Calculated properties

We ran r2SCAN+rVV10 on Ag₄IBr₄Cl (space group Cm) and found that its theoretical density is 5.83 g/cm³ and its cohesive energy (E_coh) is 2.51 eV/atom.
When LiZnP (space group F-43m) is calculated with PBEsol, the mean atomic volume is 15.2 Å^3/atom. As measured, it has a volume of 16.08 Å³/atom (diffraction).
We ran WC on GaP (at a pressure of 4 GPa) and found that its direction-averaged hole mass mh (harmonic mean) is 0.218 m0. Measurements on GaP (zincblende, F-43m) at ambient pressure find a hole mass of 0.5 m_e (300 K).
We ran r²SCAN on Li₄Cu₂NiO₅ (space group C2/m) and found that its E_f is -1.42 eV/atom.
We ran HSE06 on Mg₈SnGe₃ (space group Pm3̄m) (remark: doubtful: it includes the strain energy of another functional's geometry) and found that its mixing energy relative to Mg₂Ge and Mg₂Sn in the Fm3̄m structure is 13.91 meV/atom.
When Ta₄Co₂N (space group Fd3̄m) is calculated with PBEsol+DMFT at 600 K with a fixed double counting, the share of the density of states projected onto magnetic ions at the poorer gap edge in dynamical mean-field theory (0 if there is no gap or a wide band sets it) is 0.0 % and the mean persistent Co moment (DMFT) is 0.4 Bohr magnetons.
We ran MACE-MPA-0 (machine-learned potential) on HfTiWC₂ (space group R3m) and found that its lowest zone-center optical phonon frequency (negative if imaginary) is 80.36 cm^-1.
When LaNiC₂ (space group Amm2) is calculated with r2SCAN+rVV10, the N(E) within ~0.4 eV of EF is 0.414 states/eV per atom.
We ran PBE on InAuPdSn (space group P3m1) and found that its E_f is -0.28 eV/atom.
We ran GW (G0W0@PBE) on AlAs and found that its calculated energy band gap is 2.07 eV. Measurements on it find a band gap of 2.16 eV.
When an isolated sheet of MoS₂ (bilayer, 180° twist, S on top of S) is calculated with HSE03, the calculated direct band gap is 2.220 eV.
We ran rev-vdW-DF2 on B₂PSb (space group R3m) (biaxial ε∥ = +1%, (0001) plane) and found that its strain energy Es is 2.805 meV/atom and its avg. in-plane stress (+ = tension) is 2.914 GPa.
When TmAg₄Zn (space group R3m) is calculated with r²SCAN, the E_f is -0.21 eV/atom.
We ran PBEsol, at 300 K with vibrations on ZrAs (space group Fm3̄m) and found that its V(300 K) from PBEsol including phonons is 19.91 Å^3/atom. Measurements on ZrAs (P63/mmc) find a volume of 20.16 Å³/atom (diffraction).
We ran r2SCAN linear response, Monte Carlo on MoF3 (space group Pm-3m) and found that its Néel temperature from linear-response theory is 409 K. Experimentally, MoF3 (R-3c) has a Néel temperature of 185 K (NMR).
We ran PBE on ScRhTe (space group Pnma) and found that its mean atomic volume is 19.8 Å^3/atom.